Computed values

brownmillerite Ba$_{2}$In$_{2}$O$_{5}$, -1% uniaxial deformation along [010] / DFT (PBEsol) / volume: 16.7 Å³/atom; vs experiment: unstrained Ba2In2O5 (Ima2): volume 16.97 Å³/atom (diffraction)
Nb$_{3}$Te$_{0.5}$Au$_{0.5}$ in Pm$\bar{3}$n, random mixed crystal / DFT (r2SCAN) / volume: 18.1 Å³/atom
GaB$_{4}$As$_{3}$PSb in P1, under an applied pressure of 3 GPa / PET-OMat-S (machine-learned potential) / volume: 15.5 Å³/atom
Hg$_{2}$Ge$_{2}$SeS in Fmm2 / PET-OMat-S (machine-learned potential) (remark: doubtful: it relaxed to a cell whose proportions differ from the given one's by over 8%) / volume: 28.2 Å³/atom
Ir4Pt6Ni2CuAu3 in P1, at 6 GPa / hybrid DFT (HSE06) / volume: 14.2 Å³/atom
HfTa$_{2}$NbC$_{4}$ in Pmm2 / DFT (r2SCAN) / volume: 11.4 Å³/atom
Ag2CdSiSe2S2 in Pc / hybrid DFT (HSE06) / volume: 24.2 Å³/atom
SrMnI$_{4}$ in C2/m / r2SCAN+U+rVV10 / volume: 39.7 Å³/atom
TiNiAg in I4mm / DFT (r2SCAN) / volume: 14.5 Å³/atom
CaAuInGa in C2/m, under an applied pressure of 3 GPa / hybrid DFT (HSE06) / volume: 20.9 Å³/atom
Ru2VGa in Fm-3m / DFT (r2SCAN) / volume: 13.3 Å³/atom
CdZrO3 in Pnma / PET-OMAD-S (machine-learned potential) / volume: 12.5 Å³/atom
CaMg3 in Cmcm / DFT (r2SCAN) / volume: 26.9 Å³/atom
Co$_{4}$NiPt$_{4}$Cu in Cm, under an applied pressure of 1.5 GPa / MACE-MPA-0 (machine-learned potential) / volume: 13.1 Å³/atom
TaTiCo6 in I4mm, 1 + 1 superlattice / DFT (PBEsol) / volume: 11.5 Å³/atom
HgGeS in Pmn2$_{1}$ / DFT (r2SCAN) / volume: 25.5 Å³/atom
HfTiW4 in F-43m / DFT (r2SCAN) / volume: 17.7 Å³/atom
Ac2AsH2Cl in P-3m1 / DFT (r2SCAN) / volume: 21.9 Å³/atom
half-Heusler TiPdSn in F$\bar{4}$3m / DFT (r2SCAN) / volume: 19.6 Å³/atom
Sc6Co3AsP2 in C2, at 2.5 GPa / DFT (PBEsol) / volume: 15.9 Å³/atom
Ga$_{7}$P$_{3}$AsSb$_{3}$ in R3m / PET-MAD-S 1.6+D3(BJ) (machine-learned potential) / volume: 23.8 Å³/atom
RbLuMnS3 in Cmcm / r2SCAN+rVV10 / volume: 24.8 Å³/atom
Li$_{2}$ZnBr$_{4}$ in P$\bar{4}$2m / SG4 / volume: 27.3 Å³/atom; vs experiment: Li2ZnBr4 (Pnma): volume 24.79 Å³/atom (diffraction)
Sr$_{3}$CaMn$_{2}$FeO$_{10}$ in I4mm / r2SCAN+U / volume: 11.7 Å³/atom